crystal  symmetry  theory  result  lab value
orthorhombic NiP2 (nickel diphosphide)  No. 62  r²SCAN  cell volume per atom 14.9 Å³ per atom  NiP2 (C2/c): volume = 14.59 Å³/atom (diffraction)
triclinic CrRbSe4Sn  No. 1  PBE0  theoretical band gap E_g 1.40 eV  -